Computed values

1. (110) BeZnTe₂ surface in I4̄2d, 6.2-Å-thick slab: DFT-HSE06 surface energy γ 0.36 J m⁻²
2. Ca₄Sb₂S in I4̄2d: DFT-HSE06 heat of formation -1.41 eV atom⁻¹
3. Y₃IrGa₅ in P6̄2m: DFT-r2SCAN compression modulus 96 GPa
4. ScCu₂Al₃ in P6/mmm: DFT-r2SCAN heat of formation -0.38 eV atom⁻¹
5. Al3B3N4Sb2 in P3m1: r2SCAN+rVV10 theoretical density 4.599 g/cm^3, mean nearest-neighbour distance 1.823 angstrom, a-axis lattice constant 3.055 angstrom, c-axis length 18.44 angstrom, first-shell ⟨d⟩ at the Sb site 2.154 angstrom
6. NaBH₄ (sodium tetrahydroborate) in P4₂/nmc, (001) surface plane, 11.6-Å-thick slab: WC (remark: doubtful: it includes the strain energy of another functional's geometry) surface energy γ 0.15 J m⁻²
7. C₇H₆ClNO₄S in P1̄: r2SCAN+rVV10 S NQCC (absolute value) 2.91 MHz, highest ν_NQR(S) 1.49 MHz, EFG Vzz (Cl) 37.5 ×10²¹ V/m², quadrupole asymmetry parameter for chlorine 0.26, Cl NQCC (absolute value) 74.0 MHz, highest ν_NQR(Cl) 37.4 MHz
8. Zr₃Sn in Pm3̄m: r2SCAN+rVV10 V/N 22.1 Å³/atom [experiment: Zr3Sn (Pm-3n): volume 22.31 Å³/atom (diffraction)]
9. Lu₃NbO₇ in P1̄, mobile electrons: HSE06 with spin–orbit coupling thermopower at 900 K for a doping level of 1e+18 cm⁻³ -763 μV/K, thermopower at 900 K for a doping level of 1e+19 cm⁻³ -564 μV/K, thermopower at 900 K for a doping level of 1e+20 cm⁻³ -367 μV/K, thermopower at 900 K for a doping level of 1e+21 cm⁻³ -176 μV/K
10. Cs₄Li₃AgTi₂Te₈ in C2, +2% (001) biaxial strain, out-of-plane dimension fixed: DFT-r2SCAN hole effective mass mh* harmonically averaged over directions 0.944 m_e, energy difference ΔE with respect to the unstrained lattice 3.044 meV per atom, ⟨σ∥⟩ (tension positive) 0.677 GPa
11. (101̄0) anti-CdI2-type disilver fluoride surface, Ag-terminated, with F beneath: DFT-r2SCAN vacuum work function 4.89 eV
12. MgTa₃Ru₄ in I4/mmm: PBEsol with spin–orbit coupling a-axis plasma energy 3.8 eV, c-axis plasma frequency 2.4 eV
13. Sr₂Co(PO₄)₂ in P2₁/c: r2SCAN+U second-order elastic constant C46 7.5 GPa
14. Ni5RhCu2 in Immm: DFT-r2SCAN heat of formation 0.05 eV atom⁻¹
15. LiTlNd₂Mo₄O₁₆ in C2/c, N_O, at (0.15, 0.17, 0.04), Wyckoff 8f, defect E_form minimized over allowed chemical potentials: r2SCAN with HSE06 band edges energy of formation for net charge +3 with the electron chemical potential at the VBM 1.10 eV, energy of formation for net charge +2 with the electron chemical potential at the VBM 1.50 eV, energy of formation for net charge +1 with the electron chemical potential at the VBM 2.12 eV, energy of formation for net charge 0 with the electron chemical potential at the VBM 2.89 eV, energy of formation for net charge -1 with the electron chemical potential at the VBM 4.19 eV
16. Fm-3m TaN(100) on R3c LiTaO3(11-20): r2SCAN+rVV10 (remark: this method failed a lab check: work of separation) work of separation W_sep 2.05 J m⁻²
17. V₄CrSi₃ in I4/mcm: DFT-r2SCAN second-order elastic constant C11 390 GPa, second-order elastic constant C12 99.4 GPa, second-order elastic constant C13 82.1 GPa, second-order elastic constant C33 399 GPa, second-order elastic constant C44 110 GPa, second-order elastic constant C66 139 GPa
18. Tl₂Te (dithallium telluride) in R3̄m: HSE06+D3 net spin moment 0.00 μ_B/atom
19. CaIr₂SiSn in I4mm: DFT-r2SCAN V/N 19.0 Å³/atom
20. FePtAl₂ in P4/mmm: DFT-r2SCAN volume scaling exponent of the magnetic moment 1.18, B 173 GPa
21. CuAl₇ in Fm3̄m: DFT-r2SCAN real part of the dielectric function at 633 nm -38, optical dielectric constant (imaginary part, 633 nm) 33
22. AlVO₃ in R3̄: r2SCAN+U (remark: without LO-TO splitting) ω_max(Γ) 739 cm^-1
23. Y₄NiAg₃ in P4/mmm: DFT-r2SCAN EFG Vzz (Ni) 0.47 ×10²¹ V/m², quadrupole asymmetry parameter for nickel 0.00, Ni NQCC (absolute value) 1.86 MHz, highest ν_NQR(Ni) 0.930 MHz
24. Zr₂N in P3̄m1: HSE12s (remark: without LO-TO splitting) ω_max(Γ) 515 cm^-1